r2SCAN+rVV10 run on Ba8 O2 Pt1 [C2/m] finished: magnetic moment per atom = 0.05 Bohr magnetons per atom
PET-MAD-S 1.6 (machine-learned potential) run on Sc4Te3Se [C2/m] finished: arithmetic mean of the Voigt and Reuss shear moduli = 34.02 GPa, isotropic Young's modulus in the Voigt–Reuss–Hill (VRH) scheme = 87.63 GPa, max. Γ phonon freq. (computed cell) = 233.1 cm⁻¹, ΔE_mix vs. P63/mmc ScTe and P63/mmc ScSe = 30.13 meV atom⁻¹, Poisson's ratio from the Hill-averaged bulk and shear moduli = 0.288, longitudinal sound speed in the polycrystalline material = 4.560 km/s
r²SCAN run on 2H-CuAlO2 finished: calculated widest DOS gap near the Fermi level EF = 2.262 eV, calculated ε(lowest unoccupied) − ε(highest occupied) = 2.262 eV
r2SCAN+U run on spinel Co3O4 finished: magnetic moment per atom = 0.00 Bohr magnetons per atom
r²SCAN run on Fe1 Ir1 Zr1 [Imma] finished: slope of ln(magnetic moment) vs. ln(volume) = 0.96, B = 197 GPa
r²SCAN run on Y2NiSn3 [Cm] finished: volume per atom = 23.2 Å³ per atom
r2SCAN0 run on Ca1 F48 Sn8 Sr7 [Fm-3m] finished: magnetic moment per atom = 0.00 Bohr magnetons per atom
r2SCAN+rVV10 run on YCu5 (10-10) on an YGe3 (010) substrate finished: shortest interatomic distance across the interface = 2.36 angstrom, contact potential = -1.54 eV
r²SCAN run on Al4 O9 Sr3 [P-1], neutral Al vacancy (V_Al), site 2i at 0.43 0.81 0.92, Al-rich finished: defect formation energy = 11.40 eV
HSE06 with spin–orbit coupling run on Cu2 O2 S1 Se1 Y2 [P4mm], holes finished: Seebeck coefficient S at room temperature and doping concentration 1e+18 cm⁻³ = 550 μV/K, Seebeck coefficient S at room temperature and doping concentration 1e+19 cm⁻³ = 357 μV/K, Seebeck coefficient S at room temperature and doping concentration 1e+20 cm⁻³ = 192 μV/K, Seebeck coefficient S at room temperature and doping concentration 1e+21 cm⁻³ = 72 μV/K
DFT-LDA run on Co4 Mn1 Ti1 [F-43m], +3% biaxial strain in the (001) plane finished: magnetic moment per atom = 1.22 Bohr magnetons per atom
r2SCAN+rVV10 run on Br2 P1 Sb1 Sr4 [P2/m] finished: energy separation between the two highest valence bands = 0.22 eV
PET-OMat-S (machine-learned potential) run on Ca1 Cu1 Ge2 Pt1 [I-4m2], Sr substitutional on Ca (Sr_Ca), 1 in 5 finished: substitutional energy = 0.04 eV
HSE run on Hf4NiGa [P4/mcc] finished: N(E) within ~0.4 eV of EF = 0.829 states/eV per atom
r²SCAN run on phi-Mn3Al10 finished: wavenumber shift per unit pressure of the highest-lying mode = 6.4 cm-1/GPa, Grüneisen parameter γi of the highest-wavenumber mode = 1.50, min. Grüneisen γ (modes ≥ 50 cm-1) = 1.25, K0 = 101 GPa
DFT-LDA run on K1 La1 O6 Ti2 [P4/mmm], N substitutional on O (N_O) (site 2 of 3), 16.7% N finished: total spin magnetic moment of the cell = 1 μ_B, largest on-site spin moment = 0.779 μ_B
r²SCAN run on Cu1 La3 Pd8 [R3m] finished: principal EFG component Vzz at the Cu site = -2.63 ×10²¹ V/m², quadrupole asymmetry parameter for copper = 0.00, magnitude of the Cu quadrupole coupling constant = 14.0 MHz, highest nuclear quadrupole resonance frequency of copper = 7.01 MHz
r²SCAN run on Ga1 O1 Sc3 [Pm-3m], (221) surface (remark: perhaps lowered by a distortion) finished: surface energy = 1.45 J m-2
r²SCAN run on ScTiInAl [I4/mmm] (remark: without LO-TO splitting) finished: maximum zone-center phonon frequency (no LO-TO splitting) = 310 cm⁻¹
r2SCAN+U run on Fe3 Mn1 O12 Sr4 [Im-3m] finished: formation energy from the elements = -2.30 eV atom⁻¹
PBE0 run on Hg1 S4 Te1 Zn4 [Cm] finished: calculated bandgap energy = 0.55 eV
r2SCAN+rVV10 run on H2Te2O3F4 [Fdd2] finished: hole mass parallel to the c-axis = 2.8 mₑ, effective mass of holes in the a direction = 7.5 mₑ, mh* along b = 50 mₑ
r²SCAN run on MgBeSnSiN4 [Pc] finished: volume per atom = 10.8 Å³ per atom
r²SCAN run on Pd6 Pt1 Zn1 [Fm-3m] finished: Pd 4d partial density of states at the Fermi level per eV per Pd atom = 1.46, Pt 5d partial density of states at the Fermi level per eV per Pt atom = 1.70, Zn 3d partial density of states at the Fermi level per eV per Zn atom = 0.005
r²SCAN run on C1 Li1 N1 [Pnma] finished: volume per atom = 17.5 Å³ per atom [observed: volume 17.69 Å³/atom (diffraction)]
r²SCAN run on half-Heusler NbCoSn, (110) surface finished: r2SCAN energy change on adsorption of NH3 without dissociation = -1.37 eV
r²SCAN run on LaHfSbO6 [P312], at 300 K finished: cubic-to-harmonic force ratio in percent at classical thermal displacements = 15, percentage contribution of four-phonon processes to the scattering of heat-carrying phonons = 4, tunnelling contribution as a percentage of thermal conductivity = 3
r²SCAN run on Ru5Al6Ge [Immm] finished: volume-normalised absorption cross-section of a small spherical particle in water over 400–700 nm = 16 μm²/μm³, volume-normalised absorption cross-section of a small spherical particle in water over 700–1350 nm = 4.8 μm²/μm³
r2SCAN+rVV10 with HSE06 band edges run on Bi (0001) contact to HfSe2 monolayer (remark: this method failed a lab check: a barrier's change between two contacts, against spectra) finished: n-type SBH = 0.191 eV, p-type SBH = 0.946 eV
r²SCAN run on YPd2Al [P63/mmc] finished: imaginary dielectric function ε2 (interband only) at 3 eV = 9.4, imaginary dielectric function ε2 (interband only) at 5 eV = 6.0
r²SCAN run on Os2 Re1 [Cmcm] finished: shear modulus μ = 261 GPa, E = 649 GPa
HSE run on HgCd2SeS2 [Cmc21], In on Cd's site finished: (0/+) CTL above the VBM = 1.38 eV, (0/+) CTL below the CBM = 0.01 eV